First-principles data

At the r2SCAN+rVV10 with HSE06 band edges level, the phosphorene/germanium diiodide vdW heterojunction (remark: this method failed a lab check: barrier for holes) shows a hole barrier from the lower sheet into the upper of -0.885 eV.

At the r2SCAN+rVV10 level, LaOF in P4/nmm shows a largest acousto-optic figure of merit for longitudinal sound of 0.84 10⁻¹⁵ s³/kg, a largest Brillouin figure n⁷p²/ρv of 52.0 10⁻⁹ m² s/kg, a change of the mean refractive index with pressure of 1.82 10⁻³ per GPa and a largest stress-optic coefficient of 5.56 per TPa.

At the r2SCAN level, ordered HfAs0.75P0.25 in P-3m1 shows a states at Fermi level with spin-orbit coupling of 0.24 per eV per atom.

According to r2SCAN+U+rVV10, Cs3NaMnCl6 in R-3c has a field gradient Vzz (Cs) of 5.08 ×10²¹ V/m², a field gradient's asymmetry (Cs) of 0.95, a quadrupole coupling size (Cs) of 0.421 MHz, a highest NQR line (Cs) of 0.082 MHz, a field gradient Vzz (Na) of -0.59 ×10²¹ V/m² and a field gradient's asymmetry (Na) of 0.00.

According to r2SCAN with spin–orbit coupling, CePtBr6 in C2/m has a valence spin splitting of 0.00 meV, a valence spin splitting coefficient α of 0.00 eV Å, a conduction spin splitting of 0.00 meV and a conduction spin splitting coefficient α of 0.00 eV Å.

At the r2SCAN level, La3Ag4Au4 in Immm shows an electrons per atom (filled shells, La 5d) of 2.2, a band centre from the Fermi level (filled shells, La 5d) of -2.58 eV, an electrons per atom (filled shells, La 4f) of 0.2, a band centre from the Fermi level (filled shells, La 4f) of -2.34 eV, an electrons per atom (filled shells, Ag 4d) of 9.8 and a band centre from the Fermi level (filled shells, Ag 4d) of -4.89 eV.

According to DD-RSH-CAM, K2SCl4Br2 in I4/mmm has a theoretical band gap of 3.33 eV.

At the r2SCAN level, FePS in Pmn2_1 shows a net magnetic moment of 0.00 μB per atom.

According to r2SCAN, alpha-Ca3N2 has an electron Frohlich coupling of 0.861, an electron polaron binding of 55 meV, an electron polaron mass of 0.36 m_e, a hole Frohlich coupling of 3.53, a hole polaron binding of 234 meV and a hole polaron mass of 12 m_e.

According to HSE06+D3(BJ), La4Te3SeCl4 in Fmm2 (remark: doubtful: the cell and its end members may not have kept one structure) has an energy of mixing from LaSeCl and LaTeCl in the Pmmn structure of 14.00 meV/atom.

At the PBEsol+DMFT level, CoPtFe in Imm2 shows a theoretical band gap of 0.00 eV.

At the r2SCAN level, CaLaNi2P2 in P-3m1 shows a shear modulus of 51.4 GPa, a Young's modulus of 132 GPa, a Poisson ratio of 0.28, a density of 5.38 g/cm³, a hydrostatic bulk modulus of 98.5 GPa and a universal anisotropy index of 0.22.

According to r2SCAN, α-AgF2 in Pbca has a volume of 13.9 Å³ per atom. In experiments on it, the volume is 13.59 Å³/atom (diffraction).

According to GW (G₀W₀@PBE), C8H26Al2N4 in P-1 (at 3 GPa) has a theoretical smallest direct gap of 6.134 eV.

At the r2SCAN level, CuPtF6 in P-1 (at 300 K) shows a lattice thermal conductivity (a) of 3.1 W/(m K), a lattice thermal conductivity (b) of 3.0 W/(m K) and a lattice thermal conductivity (c) of 3.2 W/(m K).

According to r2SCAN, V3Cr3Ga2 in R32 has a resistivity times mean free path along worst axis of 26.7 ×10⁻¹⁶ Ω m² and a spin polarisation of current of 38 %.